First-principles data

formula	symmetry	case	lab value	functional	calculated E_gap [eV]
rhombohedral BiCuS2	R-3m	-	BiCuS2 (Pnma): band gap 1.65 eV (approximate value)	HSE06 hybrid DFT	1.6
tetragonal O4Pb2Ti	P4_2/mbc	-	-	HSE06 hybrid DFT	2.5
monoclinic C3Mo4Ni3Sc2	C2/c	-	-	r2SCAN meta-GGA	0.0
tetragonal PtRh2Ru	I-4m2	under uniaxial strain of +1.5% in the [001] direction	-	HSE06 hybrid DFT	0.0
trigonal B12O13Si4	P-3m1	-	-	HSE06 hybrid DFT	2.8
Fe2PdPt	P4/mmm	-	-	HSE06 hybrid DFT	0.0
hexagonal AgCu2InPd2	P-6m2	external pressure of 8 GPa	-	HSE06 hybrid DFT	0.0
tetragonal MgRu2W	P4/mmm	-	-	optB88-vdW	0.0
tetragonal Ba4SrTe5	I4/mmm	-	-	r2SCAN+rVV10	1.9
monoclinic Rb3ScSe6Y2	C2/m	-	-	HSE06 hybrid DFT	2.6
trigonal F6GeInTl	P3m1	-	-	r2SCAN meta-GGA	4.0
Ti3Al	P63/mmc	+2.4% biaxial strain in the (10-10) plane, other dimensions held	unstrained Ti3Al (P63/mmc): band gap 0 eV (metallic, no gap)	HSE06 hybrid DFT	0.0
tetragonal Cd7Hg16Mg8S32Sr	I-42m	-	-	HSEsol	1.7
rhombohedral Mg5Ni3O8	R-3m	up-up-down spin configuration	-	B3LYP	4.6
rhombohedral BSbSe	R-3m	biaxially strained by +4.5% in the (0001) plane	-	HSE06 hybrid DFT	0.0
cubic LiPtScSi	F-43m	-	-	DSH	1.4
orthorhombic Ag4AlAu	Cmmm	-	-	DFT (PBEsol)	0.0
CdI2-type GeI2	-	r2SCAN+rVV10 optimized structure	band gap 2.59 eV (optical measurement)	evGW0	3.0
monoclinic CuO12P3V2	C2	-	-	r2SCAN+U	0.0
alpha-LiAlO2	R-3m	-	-	GW (G0W0@r2SCAN)	10.1
tetragonal KO4Rb2V	I-42m	external pressure of 2.5 GPa	-	DD-r2SCANH	7.4
orthorhombic BaPb3S4	Cmmm	-	-	EV93	1.4
monoclinic O4Sc2Sr	P2_1/m	-	-	HSE06 hybrid DFT	5.7
Mo3TaC2N2	R-3m	on the lattice of Zr3TaC2N2	-	BLYP	0.0